Calculated properties

hexagonal Ta$_{2}$NbCN$_{2}$ [P$\bar{6}$m2] | DFT (PBEsol) | lowest optical phonon at the zone centre (negative if imaginary) 122.9 cm⁻¹ | resistivity from phonons at 300 K (in the basal plane) 14.77 μΩ cm | resistivity from phonons at 300 K (along c) 66.44 μΩ cm | electron-phonon coupling constant λ 0.291 | electrons' mean free path at 300 K 7.420 nm
BP:Be (N_Be = 10^18 cm⁻³, T$_{growth}$ = 1100 °C, anion share = 1) | VASP (PBEsol) | log10 of the holes per cm³ 17.83 | acceptor level 0.0710 eV | log10 of the compensating charge per cm³ 15.31 | supersaturation -0.234 eV
cubic ZnSc$_{3}$N [Pm$\bar{3}$m] | r2SCAN meta-GGA | density 4.21 g/cm³ | cohesive energy 4.77 eV/atom | states at Fermi level 0.23 per eV per atom
LiOsAlSi [F-43m] | DFT (PBE) | net magnetic moment 0.00 μB/atom
rhombohedral Al$_{4}$Ga$_{6}$Au$_{2}$Pt$_{3}$ [R$\bar{3}$m] | r2SCAN meta-GGA | net magnetic moment 0.00 μB/atom
triclinic NaSi$_{2}$BO$_{6}$ [P1] | r2SCAN meta-GGA | density 2.50 g/cm³ | energy above competing phases 51 meV/atom | cohesive energy 6.13 eV/atom
monoclinic SnVSe$_{4}$ [C2/m], sheet, 1 layer | PBE+D3(BJ) | cleavage energy 0.47 J/m2
TlNp2S6 [Immm] | DFT-LDA | depth of absorption at 30.4 nm by TDDFT 28.2 nm | depth of absorption at 58.4 nm by TDDFT 15.9 nm | reflectance at 30.4 nm by TDDFT 0.57 % | reflectance at 58.4 nm by TDDFT 5.6 % | depth of absorption at 30.4 nm over that at 58.4 nm 1.8
Au [Fm-3m] | DFT (PBE) | elastic constant C11 156.8 GPa | elastic constant C12 134.4 GPa | elastic constant C44 39.09 GPa | Poisson's ratio (Hill average) 0.421 | longitudinal speed of sound in a polycrystal 3.108 km/s | transverse speed of sound in a polycrystal 1.149 km/s; vs measured: C11 = 192.3 GPa (fcc, 298 K), C12 = 161 GPa (single crystal, 298 K), C44 = 42.4 GPa (single crystal, 300 K), Poisson's ratio = 0.44 (293 K), longitudinal speed of sound = 3280 m/s (fcc, 293 K), transverse speed of sound = 1.2 km/s (polycrystal, 295 K)
tetragonal Cu$_{2}$BiNaO$_{4}$ [P4/nmm] | r2SCAN meta-GGA | density 7.02 g/cm³ | energy above competing phases 72 meV/atom | cohesive energy 3.86 eV/atom
InTi$_{2}$C MAX phase | r2SCAN meta-GGA | resistivity at 300 K of a square wire 8 nm wide in r2SCAN 18.4 μΩ cm
hexagonal SnInCl$_{3}$ [P6$_{3}$mc] | r2SCAN meta-GGA | net magnetic moment 0.00 μB/atom